Task: estimate the GGA-PBEsol result for tetragonal HfTiN2 in P4/nmm, no. 129 (superlattice with a 2 + 2 repeat).
Answer: resistivity from phonons at 300 K (in the basal plane) 23.35 μΩ cm, resistivity from phonons at 300 K (along c) 26.32 μΩ cm, electron-phonon coupling constant λ 1.002 and electrons' mean free path at 300 K 3.413 nm

Task: estimate the r²SCAN result for Lu in P63/mmc (-2% uniaxial strain along [0001]).
Answer: resistivity from phonons at 300 K (in the basal plane) 64.45 μΩ cm, resistivity from phonons at 300 K (along c) 27.99 μΩ cm, electron-phonon coupling constant λ 0.621 and electrons' mean free path at 300 K 2.509 nm
In the lab, unstrained Lu (P63/mmc) shows a resistivity of 76.6 μΩ cm (in the basal plane, 295 K, handbook value), a resistivity of 34.7 μΩ cm (single crystal, along c, 298 K) and an electron–phonon coupling constant of 0.31.